Simulation summary

DFT (PBEsol) predicts that ScMo2In4 (I4/mmm) has an energy of formation of 0.04 eV per atom. hybrid DFT (HSE06) predicts that a H-on-O substitution in glassy InGaZnO4 (mean over sites, Fermi level at the valence band's top, against H2 molecules and O2 molecules) (remark: this method failed its lab check; a learned potential made the glass; only 1 of 6 sites gave a value; the carrier often lies away from the defect) has a formation energy (charge -1) of 7.51 eV. DFT (r2SCAN) gives ordered YGa0.75Al0.25 (Pmm2) a field gradient Vzz (Al) of 0.97 ×10²¹ V/m², a field gradient's asymmetry (Al) of 0.40, a quadrupole coupling size (Al) of 3.44 MHz and a highest NQR line (Al) of 1.00 MHz. r²SCAN+rVV10 gives NbOBr2 (C2) a mean Bader basin volume (Nb) of 12.1 Å³, a mean Bader basin volume (O) of 14.5 Å³ and a mean Bader basin volume (Br) of 32.4 Å³. DFT (r2SCAN) gives KHgAlF6 (P-31c) a nearest neighbours (Al–F) of 1.82 Å, a nearest neighbours (Hg–F) of 2.31 Å and a nearest neighbours (K–F) of 2.66 Å. MACE-MPA-0 (machine-learned potential) gives the (100) surface of SrCaSb (I4/mmm) (9.7 Å film) a surface energy of 0.52 J/m². DFT (r2SCAN) gives CaMg7Si8O24 (P1) an electrons per atom (filled shells, Si 3p) of 0.9, a band centre from the valence band top (filled shells, Si 3p) of -4.34 eV, an electrons per atom (filled shells, O 2p) of 5.3 and a band centre from the valence band top (filled shells, O 2p) of -2.53 eV. r²SCAN+D3(BJ) predicts that a 2D sheet of 2H-MoSSe (layer number N = 1) has an energy of formation of -0.81 eV per atom. DFT (r2SCAN) predicts that Ba3AuAl4 (Pmmn) has an energy of formation of -0.39 eV per atom. hybrid DFT (HSE06) predicts that ZrW2O8 (C2/m) has a calculated band gap of 4.77 eV. When ZrW2O8 (P213) is measured, the optical gap is 4.0 eV (at an unstated temperature). DFT (r2SCAN) predicts that Ca2RhSn6 (Amm2) has an interband ε2 (3 eV) of 12 and an interband ε2 (5 eV) of 6.3. RPBE gives Cs2AgBiCl6 double perovskite (Fm-3m) an energy of formation of -1.34 eV per atom. DFT (r2SCAN) gives La2ZnSn (P21/m) a states at the Fermi level per eV per atom of its element (La 5d) of 0.91, a states at the Fermi level per eV per atom of its element (La 4f) of 0.071, a states at the Fermi level per eV per atom of its element (Zn 3d) of 0.009, a states at the Fermi level per eV per atom of its element (Sn 5s) of 0.013 and a states at the Fermi level per eV per atom of its element (Sn 5p) of 0.24. r²SCAN+U+rVV10 predicts that K2CdMnBr6 (P21/c) has an energy of formation of -1.48 eV per atom. hybrid DFT (HSE06) gives ordered Mo0.75W0.25O3 (Cm) a calculated band gap of 2.98 eV. HSE06 + SOC gives In0.0625Al0.9375Sb/InAs on InAs(110) an electron barrier from the first layer into the second of -1.29 eV, a hole barrier from the first layer into the second of 0.329 eV, a calculated first layer's gap of 1.26 eV and a calculated second layer's gap of 0.300 eV. DFT (r2SCAN) gives Ba3TiTa4O15 (Pc) an energy above hull of 7 meV/atom, a cohesive energy of 7.01 eV/atom, a density of 7.50 g/cm³ and a formation energy with spin-orbit coupling of -3.301 eV/atom. DFT (r2SCAN) predicts that Ce3Ni2B2N3 (I4/mmm) has a net moment of 0.18 μB per atom. r²SCAN+D3(BJ) predicts that cinnabar (HgS) (P3221) (+4.5% [1-100]/[11-20] shear strain) has a calculated band gap of 1.64 eV. In experiments on unstrained HgS (α (cinnabar, hexagonal), P3121), the band gap is 2.0 eV. r²SCAN+U gives TlPb2NpBr8 (P2/m) a magnetisation of 0.10 T. DFT (PBEsol) gives LiMgPdSn-type CrFeCoGe (biaxially strained by -1.6% in the (001) plane) a volume of 11.1 Å³ per atom. r²SCAN+U gives beta-MnO2 (P42/mnm) an electron density of states mass of 0.58 m_e, an effective density of conduction states at 300 K of 1.1e+19 per cm³, a distance to the next conduction band of its spin of 0.86 eV, a hole mass of 2.1 m_e, a hole density of states mass of 2.6 m_e and an effective density of valence states at 300 K of 1e+20 per cm³. r²SCAN+rVV10 gives KAs (001)/ScVO4 (100) a work of separation of 0.65 J/m², a shortest distance across of 2.59 Å and an interface dipole of -3.04 eV. DFT (r2SCAN) predicts that V2W5 (C2/m) has an absorption of a small sphere in water (400 to 700 nm) of 11 μm²/μm³ and an absorption of a small sphere in water (700 to 1350 nm) of 4.3 μm²/μm³. DFT (r2SCAN) gives YPt2In7 (I4/mmm) a reflectance (450 nm) of 57 %, a reflectance (550 nm) of 63 %, a reflectance (633 nm) of 61 % and a reflectance (650 nm) of 61 %. r²SCAN+rVV10 gives RbAg2CuBr4 (Pmn21) an electrons per atom (filled shells, Br 4p) of 5.6 and a band centre from the valence band top (filled shells, Br 4p) of -3.52 eV. DFT (r2SCAN) gives Be2Ge2As3P (C2) (at 600 K) a lattice thermal conductivity within one 100 nm grain (a) of 8.0 W/(m K), a lattice thermal conductivity within one 100 nm grain (b) of 8.3 W/(m K) and a lattice thermal conductivity within one 100 nm grain (c) of 8.3 W/(m K). r²SCAN with HSE06 band edges gives the point defect V_{O} in Ge(TeO3)2 (P21/c) (Wyck. 4e, frac. coords 0.19 0.09 0.24, defect's lowest-energy growth limit) (remark: further charges may be stable) a formation energy with Fermi level at valence band top (charge +2) of -2.81 eV, a formation energy with Fermi level at valence band top (charge +1) of -0.66 eV and a formation energy with Fermi level at valence band top (charge 0) of 1.74 eV. DFT (r2SCAN) predicts that Li8SnO6 (R-3) has a static permittivity of 10.7. hybrid DFT (HSE06) gives KCd2InSe4 (I-42m) (biaxially strained by +2% in the (001) plane) (remark: doubtful: it relaxed to a cell whose proportions differ from the given one's by over 8%) a lowest optical phonon at the zone centre (negative if imaginary) of 43.80 cm⁻¹. DFT (r2SCAN) gives Au3InSb (Cmcm) a colour CIELAB (L*) of 82, a colour CIELAB (a*) of 1, a colour CIELAB (b*) of 3 and a colour CIELAB (C*) of 3. hybrid DFT (HSE06) predicts that CsLi6BiO6 (R-3m) has a calculated band gap of 3.23 eV.